Calculations on trilithium phosphide (space group P6/mmm) with HSE06@PBE yield a calculated bandgap of 1.6 eV.

Calculations on lutetium oxide chloride (space group R-3m) with GW (G₀W₀@r²SCAN) yield a calculated bandgap of 7.0 eV.

With HSE06@PBE, we obtain for magnesium dioxide (space group R-3m) (under +3.6% shear between [1-100] and [0001]) a calculated bandgap of 4.5 eV. Experimentally, MgO2 (Pa-3) has an optical gap of 4.41 eV (nanostructure, UV-Vis absorption).

With r²SCAN+D4, we obtain for BiI2Br (space group C2/m) a calculated bandgap of 2.1 eV.

Calculations on InGaPSb (space group Pm) (+1.5% biaxial (001) strain at constant perpendicular cell length) with DFT-PBE yield a calculated bandgap of 0.0 eV.

With DFT-PBEsol, we obtain for MgZn2Se2Te (space group P3m1) a calculated bandgap of 0.8 eV.

With DFT-HSE06, we obtain for chalcopyrite AgInS2 (space group I-42d) a calculated bandgap of 1.5 eV. Measurements on AgInS2 (I-42d) find a band gap of 1.9 eV (chalcopyrite).

Calculations on Ba2SrHf3O9 (space group Pmm2) with HSEsol yield a calculated bandgap of 5.1 eV.

With DD-r²SCANH with spin-orbit coupling, we obtain for Li2WO4 (space group Fd-3m) a calculated bandgap of 8.0 eV. Measurements on Li2WO4 (R-3) find an optical gap of 3.5 eV (indirect allowed Tauc fit, UV-Vis Kubelka-Munk Tauc plot).

Calculations on KNaB2O4 (space group R32) with DFT-PBEsol yield a calculated bandgap of 4.0 eV.

With DFT-r2SCAN, we obtain for ErThAu2 (space group Pmma) (superlattice with a 1 + 1 repeat) a calculated bandgap of 0.0 eV.

Calculations on ZrTi2C3 (space group Immm) with DFT-PBE yield a calculated bandgap of 0.0 eV.

Calculations on BePbSTe (space group R3m) with LDA (VWN) yield a calculated bandgap of 0.0 eV.

Calculations on RuIrGeSi (space group P4mm) with DFT (LDA) yield a calculated bandgap of 0.0 eV.

With GW (G₀W₀@PBE), we obtain for rock salt strontium monoselenide (space group Fm-3m) ((001) biaxial strain, ε = -3.6%) a calculated bandgap of 3.2 eV. As measured, unstrained SrSe (NaCl type, Fm-3m) has a band gap of 3.81 eV (single crystal, 2 K, indirect, X conduction band to Γ valence band).

With DFT-PBEsol, we obtain for NaCl-type sodium iodide (at a pressure of 2 GPa) a calculated bandgap of 3.9 eV. In experiments on NaI (Fm-3m) at ambient pressure, the optical gap is 5.6 eV (lowest absorption peak).